Calculations on Cd3 S1 Se6 Zn4 [Cm] (+1.5% [010] uniaxial strain, lateral dimensions fixed) with HSE06 yield a calculated bandgap of 1.91 eV.
Calculations on Co1 O8 Rb1 S2 [P-1] with r2SCAN+U yield an average Bader volume of Rb of 26.3 Å^3, an average Bader volume of Co of 7.5 Å^3, an average Bader volume of S of 3.5 Å^3 and an average Bader volume of O of 15.3 Å^3.
With r²SCAN, we obtain for Bi1 Mg1 Pd2 [P4/mmm] a ratio of absorption cross-section to particle volume for a small sphere suspended in water at wavelengths of 400 to 700 nm of 18 μm²/μm³ and a ratio of absorption cross-section to particle volume for a small sphere suspended in water at wavelengths of 700 to 1350 nm of 5.0 μm²/μm³.
With r2SCAN+U, we obtain for O6 Sr2 V1 Zr1 [P21/c] a single-crystal elastic constant C11 of 285 GPa, a single-crystal elastic constant C12 of 118 GPa, a single-crystal elastic constant C13 of 125 GPa, a single-crystal elastic constant C22 of 288 GPa, a single-crystal elastic constant C23 of 104 GPa and a single-crystal elastic constant C33 of 278 GPa.
Calculations on n-type carriers in In1 Pd2 Sb1 Zr2 [I-42d] with r2SCAN + spin-orbit coupling (remark: The undoped crystal's own electrons and holes change the coefficient by 10 μV/K or more up to 10¹⁸ per cm³ at 600 K and up to 10¹⁹ at 900 K, and the second set's often at heavier doping and lower temperature too. Those values hang on the gap, and on giving electrons and holes the same relaxation time. HSE06 gives these bands a gap of 0.63 eV) yield a 300 K Seebeck coefficient when doped to 1e+18 carriers per cubic centimeter of -564 μV K⁻¹, a 300 K Seebeck coefficient when doped to 1e+19 carriers per cubic centimeter of -367 μV K⁻¹, a 300 K Seebeck coefficient when doped to 1e+20 carriers per cubic centimeter of -178 μV K⁻¹ and a 300 K Seebeck coefficient when doped to 1e+21 carriers per cubic centimeter of -44 μV K⁻¹.
With r²SCAN, we obtain for C1 F1 K3 O3 [R-3c] a one-dimensional rms displacement of K atoms at 298 K of 0.141 Å, a one-dimensional rms displacement of C atoms at 298 K of 0.122 Å, a one-dimensional rms displacement of O atoms at 298 K of 0.154 Å and a one-dimensional rms displacement of F atoms at 298 K of 0.124 Å.
With r²SCAN, we obtain for wurtzite beryllium sulfide [P63mc] (remark: signs depend on the cell's orientation) a linear electrooptic coefficient r33 (electronic only) of -0.61 pm/V, a linear electrooptic coefficient r13 (electronic only) of 0.19 pm/V and a linear electrooptic coefficient r51 (electronic only) of 0.18 pm/V.
Calculations on n-type carriers in Be2 N3 P1 [Cmc21] with HSE06 + spin-orbit coupling yield a maximum S²σ/τ at 300 K of 14 ×10¹⁰ W/(m K² s), a maximum S²σ/τ at 600 K of 47 ×10¹⁰ W/(m K² s) and a maximum S²σ/τ at 900 K of 84 ×10¹⁰ W/(m K² s).
With an estimate of Ce³⁺'s light (PBEsol ΔSCF and a learned potential's force constants), we obtain for N8 Si5 Sr2 [Cc] an estimated Ce³⁺ Stokes shift of 0.35 eV and an estimated FWHM of each of the two Ce³⁺ emission bands at 300 K of 239 meV.
Calculations on Nb3 Ru1 [Fm-3m] (under 15 GPa pressure) with r²SCAN yield a cell parameter a of 6.301 Å, a density of 10.08 g cm⁻³, an average nearest-neighbour interatomic distance of 2.729 Å, a min. Nb–1NN distance of 2.729 Å, a maximum first-shell bond length around niobium of 2.729 Å and a volumetric strain of -5.947 %.
Calculations on a (11-1)-oriented Cd1 Cu2 S1 Sn1 Te3 surface [Cm] (top layer Te, then Sn, from the bulk band edges) with r2SCAN+rVV10 yield a surface ionization energy of 4.80 eV.
With r²SCAN, we obtain for UMoC2 [Pnma] a bulk modulus B of 246 GPa.
With HSE06, we obtain for Cd1 Cu2 Se1 Si1 Te3 [Cm] (ε_[100] = -1%, uniaxial) a lowest zone-centre optic mode frequency (negative when imaginary) of 45.91 cm-1.
Calculations on Ir2 Rh1 Zn1 [C2/m] with r²SCAN yield a Bader partial charge averaged over Rh sites of -0.04 e, a Bader partial charge averaged over Ir sites of -0.27 e and a Bader partial charge averaged over Zn sites of 0.59 e.
Calculations on Mg2 Mn1 O6 W1 [R3] with r2SCAN+U yield a Pugh's ductility index (B/G) of 2.15, a longitudinal wave velocity of 6.39 km s⁻¹, a S-wave velocity VS of 3.42 km s⁻¹, a mean sound velocity vm of 3.82 km s⁻¹, a θD of 514 K and a κph,min of 1.5 W m⁻¹ K⁻¹.
With r²SCAN, we obtain for a (10-10)-oriented Cu1 Si1 Yb1 surface [P63/mmc] (top layer a half layer of CuSi, then a half layer of CuSi and 2 Yb) an azimuthally averaged tensile surface stress of 0.7 N/m.
Calculations on La3 O7 Pd2 [I4/mmm] with PBEsol yield a formation energy per atom of -2.19 eV atom⁻¹.
Calculations on CH3NH3SnCl3 [Pm] with r2SCAN+rVV10 yield an energy above the convex hull of 44 meV/atom, an energy of cohesion of 3.49 eV atom⁻¹, a density of 2.40 g cm⁻³ and an energy of formation including the spin-orbit interaction of -0.665 eV atom⁻¹.
With r²SCAN, we obtain for a neutral missing O atom (VO) in Ca1 O6 Sn2 Sr1 [Pmn21] (2a site (0, 0.28, 0.57), O-rich conditions) a formation energy E_f of 4.71 eV.
With r2SCAN+rVV10, we obtain for Au4ICl3 [Cmm2] an average Bader volume of Au of 23.5 Å^3, an average Bader volume of I of 38.1 Å^3 and an average Bader volume of Cl of 25.8 Å^3.
With r²SCAN, we obtain for Ge1 Mg4 Rh2 Sn1 [P-6m2] an imaginary dielectric function ε2 (interband only) at 0.5 eV of 23, an imaginary dielectric function ε2 (interband only) at 0.75 eV of 22, an imaginary dielectric function ε2 (interband only) at 1 eV of 17, an imaginary dielectric function ε2 (interband only) at 1.25 eV of 13, an imaginary dielectric function ε2 (interband only) at 1.5 eV of 14 and an imaginary dielectric function ε2 (interband only) at 2 eV of 14.
With r2SCAN with HSE06 band edges, we obtain for N incorporated on the O sublattice (NO) in Ruddlesden–Popper Sr3Ti2O7 [I4/mmm] (Wyckoff position 8g (0, 0.5, 0.1)) a zero-phonon transition energy for electron capture by the q = 0 defect of 1.89 eV, a structural relaxation energy after a defect of charge 0 captures an electron of 1.11 eV, a mean energy of the phonons coupled to electron capture by a center of charge 0 of 63 meV, a HR factor S, lower limit (e⁻ capture, charge state 0) of 17.5, a classical barrier for nonradiative electron capture in the 0 charge state of 0.14 eV and an Eem (radiative e⁻ capture, initial charge 0) of 0.78 eV.
With r2SCAN+rVV10, we obtain for grumiplucite (Bi2HgS4) [C2/m] (at 300 K) a lattice thermal conductivity of 1.6 W m⁻¹ K⁻¹, an isotopically pure lattice thermal conductivity of 1.6 W m⁻¹ K⁻¹, a lattice thermal conductivity at a grain size of 100 nm of 1.2 W m⁻¹ K⁻¹, a phonon thermal diffusivity of 1.0 mm²/s, a CV of 1.54 MJ/(m³ K) and a heat-capacity-weighted anharmonic phonon linewidth as a percentage of frequency of 3.8.
With r²SCAN, we obtain for zinc arsenate [P21/c] a single-crystal elastic constant C44 of 28.8 GPa, a single-crystal elastic constant C55 of 25.5 GPa, a single-crystal elastic constant C66 of 25.3 GPa, a single-crystal elastic constant C15 of -0.2 GPa, a single-crystal elastic constant C25 of -6.5 GPa and a single-crystal elastic constant C35 of -6.9 GPa.